Simulation summary

crystal	symmetry	system	theory	remark	result	measured
Ge1 La4 Se2 Te1	No. 10	-	r2SCAN+rVV10	-	wavelength (dip in reflectance) 400 nm; reflectance (dip in reflectance) 25 %	-
Ag5 Cl8 K1	No. 2	-	r2SCAN+rVV10	-	hole mass (at 14° from [1−1−1]) 1.1 m_e; hole mass (at 9° from [01−1]) 4.3 m_e; hole mass (at 23° from a) 8.8 m_e	-
ZrSbSe	Immm	(010) surface	r2SCAN+rVV10	-	surface energy 0.66 J/m2	-
Bi1 Lu3 O3	No. 12	-	r2SCAN	-	rms displacement at 298 K (O, a) 0.087 Å; rms displacement at 298 K (O, b) 0.080 Å; rms displacement at 298 K (O, c) 0.112 Å	-
Cl6 Cr1 K2 Tl2	No. 12	-	r2SCAN+U+rVV10	-	sizes of spin moments (with spin-orbit coupling, Cr) 3.47 μB; net spin moment (with spin-orbit coupling) 4.00 μB per formula unit	-
ZrNb2Fe9	R-3m	-	r2SCAN	-	mean Bader basin volume (Zr) 14.1 Å³; mean Bader basin volume (Nb) 15.2 Å³; mean Bader basin volume (Fe) 13.2 Å³	-
hexagonal InGaO$_3$	No. 194	oxygen vacancy, Wyckoff position 4f (1/3, 2/3, 0.09), most favorable growth conditions for the defect	r2SCAN with HSE06 band edges	-	formation energy with Fermi level at valence band top (charge +2) -4.44 eV	-
amorphous Ge29Si21Te27Se23	-	-	r2SCAN with HSE06's shift	a learned potential made the glass	refractive index at 1550 nm 3.442	-
Ba1 Ga2 Si2 Sr2	No. 71	-	r2SCAN	-	colour CIELAB (L*) 71; colour CIELAB (a*) -2; colour CIELAB (b*) 0.00; colour CIELAB (C*) 2	-
orthorhombic black P	-	-	r2SCAN+D3(BJ)	-	lattice constant a 3.296 Å; lattice constant b 10.62 Å; lattice constant c 4.443 Å; density 2.647 g/cm³; mean distance to the nearest neighbour 2.208 Å; mean distance from P to its 3 nearest neighbours 2.220 Å	a = 3.316, b = 10.484, c = 4.379 Å (orthorhombic black phosphorus (A17), Cmce setting, X-ray diffraction, on the paper's own axes), density 2.7 g/cm³ (black phosphorus, approximate)
Co4Ni8Cu	C2/m	-	r2SCAN	-	volume 10.7 Å³/atom	-
H7 Lu1 Mg1 Ti1	No. 12	-	r2SCAN+rVV10	-	volume 8.7 Å³/atom	-
N4 Th3	No. 166	-	r2SCAN	-	electron mass (in the ab plane) 1.1 m_e; electron mass (along c) 0.82 m_e	-
Cu2 Si1 Te3	No. 8	-	r2SCAN	-	volume 26.0 Å³/atom	-
S8 Te6 W7	No. 174	-	r2SCAN+rVV10	-	formation energy -0.54 eV/atom	-
Ti$_5$Te$_4$(100) on top of cubic ZrO$_2$(110)	-	-	r2SCAN+rVV10	-	shortest distance across 1.95 Å; interface dipole 1.90 eV	-
γ-Sn$_3$N$_4$	-	-	HSEsol	-	isotropic shear modulus 115 GPa; isotropic Young's modulus 291 GPa; isotropic Poisson's ratio 0.267; elastic constant C11 311 GPa; elastic constant C12 157 GPa; elastic constant C13 157 GPa	shear modulus 64 GPa (γ, spinel, nanoindentation)
CoPt2Te6	P-31m	-	r2SCAN+rVV10	-	nearest neighbours (Co–Te) 2.56 Å; nearest neighbours (Pt–Te) 2.69 Å	-
Ba1 O4 W1	No. 14	nitrogen on the oxygen site, 4e site (0.22, 0.73, 0.55)	r2SCAN with HSE06 band edges	-	transition level above valence band (0/-1) 2.17 eV; transition level below conduction band (0/-1) 2.97 eV	-
monolayer Cu$_2$WS$_4$ stacked on monolayer HfS$_2$	-	-	r2SCAN+rVV10 with HSE06 band edges	-	electron barrier from the lower sheet into the upper 0.981 eV	-
In1 P1 S4	No. 14	-	r2SCAN+rVV10	-	bulk over shear modulus 1.64; longitudinal sound speed 3.03 km/s; transverse sound speed 1.76 km/s; mean sound speed 1.95 km/s; Debye temperature 201 K; minimum lattice thermal conductivity 0.43 W/(m K)	-
Au1 Br6 Rb3	No. 71	-	r2SCAN+rVV10	-	energy above hull 23 meV/atom; cohesive energy 2.80 eV/atom; density 4.46 g/cm³; formation energy with spin-orbit coupling -1.283 eV/atom	-
glassy La$_{18.18}$Hf$_{18.18}$O$_{63.64}$	-	niobium on the hafnium site, mean of the individual site values	HSE06	this method failed its lab check; a learned potential made the glass	effective correlation energy U (charge 0) 0.64 eV	-
β-PbO	No. 57	lithium on the lead site, under the most favorable growth conditions for the defect	r2SCAN+rVV10 with HSE06 band edges	further charges may be stable	formation energy with Fermi level in mid gap 0.62 eV	-